DFT results

compound; symmetry; case; measured; theory; remark; result
MnInAlS4; I-4; -; -; r2SCAN+rVV10; -; "maximum atomic magnetic moment μ_max 4.20 μ_B; magnetisation μ_0M 0.00 T; energy of the lowest non-ferromagnetic order relative to the ferromagnetic state -6 meV per magnetic atom"
MgFeO₅P; Cc; -; -; r2SCAN+U; -; "E above hull 67 meV/atom; crystallographic density D_x 3.60 g/cm3"
PtAu2Al6; I4/mcm; -; -; r2SCAN, from the optical spectrum; -; free-carrier plasma frequency ω_p 7.14 eV
Al₄PAs₃; Amm2; external pressure of 6 GPa; -; LAK; -; calculated band gap 1.93 eV
Ba2Ti6O13; C2/m; (100) surface, ending in O over Ba, from the bulk band edges; -; r2SCAN+U; -; surface ionization potential 3.90 eV
SnZrS₃(100) surface; Pnma; Sn-terminated, with S (out of ZrS), S, Zr (out of ZrS) and S beneath, from the bulk band edges; -; HSE; -; surface ionization potential 5.17 eV
ZnYCsTe₃; Cmcm; -; volume 35.46 Å³/atom (153 K, diffraction); r2SCAN+rVV10; -; atomic volume 35.6 Å^3/atom
Sr2SnSe3F2; Pnma; at 300 K; -; r²SCAN; -; "heat-carrier mean free path (median) 12 nm; thermal-conductivity-weighted median phonon group velocity 1.9 km/s; median lifetime of heat-carrying phonons 6.6 ps"
SnO2Se2Cl8; C2/c; -; -; r2SCAN+rVV10; without LO-TO splitting; maximum zone-center phonon frequency (no LO-TO splitting) 814 cm-1
CoTiWO6; P-31c; -; -; HSE; -; calculated band gap 3.60 eV
Ba₄As₂ClBr; P2/m; -; -; r²SCAN; without LO-TO splitting; maximum zone-center phonon frequency (no LO-TO splitting) 154 cm-1
IrVHf₂O₈; Cmm2; using the Hf₂NbIrO₈ cell parameters; -; r²SCAN; -; "nearest-neighbor distance averaged over all atoms 1.958 angstrom; V-site bond length averaged over the 6 nearest neighbours 1.946 angstrom"
ZnK₂Te₂; Ibam; -; band gap 3.0 eV (powder, optical); HSE; -; "calculated smallest direct gap 2.95 eV; crystallographic density D_x 3.65 g/cm3; ΔE vs. competing phases -44 meV/atom"
β-PbF₂ (111)/monoclinic As₂Te₃ (001) interface; -; -; -; r2SCAN+rVV10 with HSE06 band edges; -; "VBM of PbF₂ relative to As₂Te₃ -2.57 eV; CBM of PbF₂ relative to As₂Te₃ 2.20 eV"
K₃PrP₂O₈; P2₁/m; -; -; r²SCAN; -; "hole effective mass along a 7.7 mₑ; m*_h,b 11 mₑ; hole effective mass perpendicular to the ab plane 30 mₑ"
Cd₂Cu₉Ca(100) surface; P4/mbm; 4.1 Å slab; -; HSE; -; DOS within ~0.2 eV of E_F 0.366 states/eV per atom
HgNa₂SiS₂Se₂; Fmm2; -; -; LDA; -; ΔH_f -0.72 eV atom⁻¹
Nb(110) on SrF2(110) (fluorite structure); -; -; -; r2SCAN+rVV10 with HSE06 band edges; -; n-type Schottky barrier 2.71 eV
In₄ZnHg₃Cs₄Te₁₂; C2/c; -; -; r²SCAN; -; "crystallographic density D_x 5.41 g/cm3; ΔE vs. competing phases -2 meV/atom; cohesive energy of the solid 2.49 eV atom⁻¹"
Ca5Ga2Sb6; Pbam; Te on Sb's site, site 4h at 0.16 0.09 0.5, in the growth that favours it most; -; r2SCAN+rVV10 with HSE06 band edges; -; formation energy with the Fermi level at midgap 0.81 eV
amorphous C53H19Si19O9 at 2.348 g/cm³; -; -; -; r2SCAN+rVV10; "a learned potential made the glass; this method failed its lab check; its conductivities tend to be low"; "Allen-Feldman thermal conductivity at 100 K 0.394 W/m·K; Allen-Feldman thermal conductivity at 150 K 0.609 W/m·K; Allen-Feldman thermal conductivity at 200 K 0.776 W/m·K; Allen-Feldman thermal conductivity at 250 K 0.904 W/m·K; Allen-Feldman thermal conductivity at 400 K 1.13 W/m·K; Allen-Feldman thermal conductivity at 500 K 1.22 W/m·K"
UNaK₂I₆; Fm3̄m; -; -; r²SCAN; doubtful: it includes the strain energy of another functional's geometry; ΔH_f -1.50 eV atom⁻¹
a-Si₀.₅₆Al₀.₃₂Zr₀.₁₂O₁.₈₄; -; -; -; r2SCAN+rVV10; a learned potential made the glass; "minimum thermal conductivity κ_min at 300 K from the Cahill model 1.1 W/m·K; Cahill–Pohl κ_min in the high-temperature limit 1.3 W/m·K; longitudinal wave velocity 6.05 km/s; shear wave speed 3.49 km/s"
CuLa₆Sb₂; P6̄2m; -; -; r2SCAN+rVV10; -; total spin magnetization with SOC 2.77 μB per formula unit
Zn₃NiBa₂Ge₄; P4̄m2; -; -; r²SCAN; -; "mean net atomic charge of Ba from Bader analysis 1.22 e; mean net atomic charge of Ni from Bader analysis -0.21 e; mean net atomic charge of Zn from Bader analysis 0.06 e; mean net atomic charge of Ge from Bader analysis -0.60 e"
SnZnBaF₆; P3; -; -; r²SCAN; -; "bulk modulus divided by modulus of rigidity 2.18; longitudinal sound velocity v_L 3.84 km/s; shear wave velocity 2.05 km/s; mean acoustic wave velocity 2.29 km/s; characteristic Debye temperature Θ 277 K; minimum lattice thermal conductivity κ_min 0.73 W/m·K"
Cs2Np3O8(SeO3)2; P-1; -; -; r2SCAN+U; -; "per-atom electron population of the occupied Se(4p) states 2.1; normalized first moment of the occupied Se 4p projected density of states about the VBM -4.86 eV; per-atom electron population of the occupied O(2p) states 4.6; normalized first moment of the occupied O 2p projected density of states about the VBM -2.51 eV"
TaNb3Fe8; R3m; spins ferromagnetic; -; rVV10; -; magnetic moment per atom 0.77 Bohr magnetons per atom
GaInB₂N₄; I4̄2m; -; -; r²SCAN; -; atomic volume 9.2 Å^3/atom
C₆H₁₈O₈P₂Zn; C2/c; -; -; r2SCAN+rVV10 shifted to the HSE06 gap; -; "index of refraction at 589 nm along a principal axis tilted 5° from a 1.55; n_b(589 nm) 1.56; n(589 nm) nearly ⊥ ab 1.57"
InTiY₂N; P4/mmm; using the Y₂HfInN cell parameters; -; GGA-PBEsol; -; "product of resistivity and electron mean free path, averaged over directions 19.45 10⁻¹⁶ Ω m²; basal-plane ρλ 20.80 10⁻¹⁶ Ω m²; product of resistivity and electron mean free path along the c direction 17.22 10⁻¹⁶ Ω m²"
CoIr₂W; Cmcm; -; -; HSE; -; DOS within ~0.2 eV of E_F 0.553 states/eV per atom